DFT results

Within MS2, ordered Sn0.5Si0.5C (P3m1, #156) (ordered, space group P3m1, 38% unlike pairs) (remark: doubtful: it includes the strain energy of another functional's geometry) is found to have an energy relative to the P3m1 order with 25% unlike pairs of -6.801 meV/atom. TlSrLaCuO5 (Aem2) (double counting: following, kelvin: 600) was studied in PBEsol+DMFT at 600 K, where its magnetic ions' share of the states at the poorer edge of the gap by DMFT, taken as 0 if there is no gap or a wide band sets it equals 0.0 %. Within WC, the (010) AlGaNP surface (Cm, #8) (8.7-Å-thick slab) is found to have a surface ionization energy of 4.8 eV. Within MEAM (force field), wurtzite AlN (remark: without LO-TO splitting) is found to have a top optical phonon of 803 cm⁻¹. Measurements on AlN (F-43m) find a highest zone-centre phonon of 646 cm⁻¹ (film, infrared spectroscopic ellipsometry). Within r²SCAN, Ta2Si (I4/mcm, #140) is found to have a density of states within about 0.2 eV of the Fermi level of 0.505 states/eV per atom, a Drude plasma energy (mean over directions) of 3.578 eV, a Drude plasma energy (in the basal plane) of 3.295 eV, a Drude plasma energy (along c) of 4.088 eV, a resistivity times mean free path, ρλ (mean over directions) of 17.04 10⁻¹⁶ Ω m² and a resistivity times mean free path, ρλ (in the basal plane) of 18.25 10⁻¹⁶ Ω m². Within r²SCANh, CoSi2O5 (P2_1, #4) is found to have a band gap by r2SCANh of 4.06 eV and an excess of the least direct gap over the band gap by r2SCANh of 0.03 eV. CaNaI3 (Pnma, #62) was studied in r²SCAN+rVV10, where its density equals 4.00 g/cm³, its energy above competing phases equals 35 meV/atom and its cohesive energy equals 3.20 eV/atom. MgK2C2O6 (R-3m, #166) was studied in PBEsol (remark: without LO-TO splitting), where its top optical phonon equals 1433 cm⁻¹.